First-principles data

According to DFT (r2SCAN), LiAlO$_2$ [I$\bar{4}$2d, no. 122] has a mean atomic volume of 10.1 Å³ per atom. In experiments on LiAlO2 (P41212), the volume is 10.52 Å³/atom (diffraction).

At the r2SCAN+rVV10 level, K$_2$UZrS$_6$ [P2$_1$/c, no. 14] shows a formation energy relative to the convex hull of 75 meV/atom, an atomisation energy per atom of 4.78 eV per atom, a theoretical density of 3.96 g/cm^3 and a formation enthalpy with spin-orbit coupling of -1.564 eV per atom.

At the r2SCAN+U level, Cu2V3W(PO4)6 [P1] shows a N_3d(E$_F$) of Cu in states/(eV·Cu atom) of 2.12, a N_3d(E$_F$) of V in states/(eV·V atom) of 1.03, a N_5d(E$_F$) of W in states/(eV·W atom) of 0.43, a N_3p(E$_F$) of P in states/(eV·P atom) of 0.014 and a N_2p(E$_F$) of O in states/(eV·O atom) of 0.096.

At the DFT (r2SCAN) level, Nb$_3$Mn$_8$Rh [P3m1, no. 156] shows an unscreened plasma frequency of 0.86 eV, a √⟨v_F²⟩ of 0.75 ×10⁵ m/s, a resistivity–mean free path product (ρλ) of 55.3 ×10⁻¹⁶ Ω m², a minimum plasma frequency of 0.84 eV, a plasma frequency along the direction where it is highest of 0.87 eV and a resistivity–mean free path product along the best axis of 53.5 ×10⁻¹⁶ Ω m².

According to r2SCAN+rVV10 shifted to the HSE06 gap, C10H6Cl2N2S2 [P-1] has a n(589 nm) at 16° from the b axis of 1.73, a 589 nm index of refraction with vibration direction approximately normal to (100) of 2.05 and a n(589 nm) at 11° from c of 2.43.

At the PET-OMat-S (machine-learned potential) level, ZrNi$_2$Zn$_3$ [P6/mmm, no. 191] shows an elastic stiffness c44 of 63.38 GPa, a Poisson's ratio (Voigt–Reuss–Hill average) of 0.290, a longitudinal wave speed c$_L$ in a polycrystal of 5.306 km/s, a polycrystalline transverse sound velocity of 2.886 km/s and a Debye temperature from elastic wave velocities of 394.2 K.

At the DFT (r2SCAN) level, Fe$_4$Rh$_2$GaSi [P$\bar{4}$m2, no. 115] shows a real permittivity ε′ at 633 nm of -6.1 and an ε$_2$ at 633 nm of 27.

At the DFT (r2SCAN) level, Zr$_2$NbGe$_2$ [P4/mbm, no. 127] shows a mean atomic volume of 18.5 Å³ per atom.